DFT results

formula; space group; system; experiment; theory; average volume per atom [Å³ per atom]
NaBeF3; Pnma; -; -; r2SCAN+rVV10; 11.8
PrSeS; P2_1/c; -; -; r2SCAN; 24.3
Li4ICl3; Pm-3m; -; -; r2SCAN+rVV10; 19.4
Rb4LiSiO4; I-4; -; -; PBE; 38.4
Nb4Ni6Sn5; I-4; -; -; PBE; 17.8
Na2HgSiTe4; I-42m; -; -; r2SCAN+rVV10; 29.2
KInSe2; R-3m; -; KInSe2 (C2/c): volume = 31.17 Å³/atom (diffraction); r2SCAN+rVV10; 26.9
ScAg2; I4/mmm; -; -; PET-OMAD-S (machine-learned potential); 18.0
Sr2BiNbO6; Pc; -; -; HSE06; 14.9
chalcopyrite GaAlAs2; -; -; -; PBEsol; 22.8
Pt; Fm-3m; -; volume = 15.09 Å³/atom (diffraction); PET-MAD-S 1.6 (machine-learned potential); 15.4
BaAuP; P6_3/mmc; -; -; PBEsol; 24.8
ZrTaB4; P6/mmm; -; -; PBE; 9.7
Sc2CrGa3; P63/mmc; -; -; r2SCAN; 17.2
MgNiGe2; Pbam; -; -; r2SCAN; 15.5
L12 Pt3Sn; -; P = 8 GPa; Pt3Sn (Pm-3m) at ambient pressure: volume = 16.00 Å³/atom (diffraction); LDA; 15.4
ZrReSi; P-62m; -; -; r2SCAN; 16.0
La3PdAl3Ge2; P-62m; -; -; PBE; 22.9
Pd12Te5; I4/m; -; -; r2SCAN; 18.0
Nd2MnMoO6; P2_1/c; -; -; r2SCAN+U; 12.9
CsPd5BiS2; P4/mmm; -; -; r2SCAN; 20.9
BaZn; Pm-3m; -; -; PBE; 35.5
kotulskite (PdTe); P63/mmc; -3.6% uniaxial strain along [0001]; unstrained PdTe (P63/mmc): volume = 21.17 Å³/atom (diffraction); optB88-vdW; 22.5
SrNpN3; Ibam; -; -; r2SCAN; 14.9
sulvanite-type Cu3TaSe4; P-43m; -; -; r2SCAN; 22.8
α-Sn; Fd-3m; -; volume = 34.19 Å³/atom (diffraction); MACE-MPA-0 (machine-learned potential); 35.8
NiIrZn2; Fm-3m; -; -; r2SCAN; 12.7
Ba2CuO2F; R-3m; -; -; r2SCAN; 21.5
LiInO2; I-42d; -; -; PBE; 13.4
Zn3Ge2Te5; R3m; -; -; r2SCAN+rVV10; 27.8
Ag2ZnO2; P4_12_12; -; -; r2SCAN; 14.1
rock salt ScSe; -; -; volume = 20.09 Å³/atom (diffraction); PBEsol; 19.7